{"formula": "beta-FeB", "sg": "Pnma", "xc": "DFT-r2SCAN", "shear modulus [GPa]": 164, "Young modulus [GPa]": 401, "negative ratio of transverse to axial strain": 0.22, "density ρ [g/cm^3]": 6.81, "bulk modulus (K) [GPa]": 236, "universal anisotropic index": 0.21, "expt.": "Young's modulus = 343 GPa (298 K), Poisson's ratio = 0.15, density = 6.75 g/cm³, bulk modulus = 248 GPa (powder, X-ray diffraction in a diamond anvil cell to 24 GPa)"}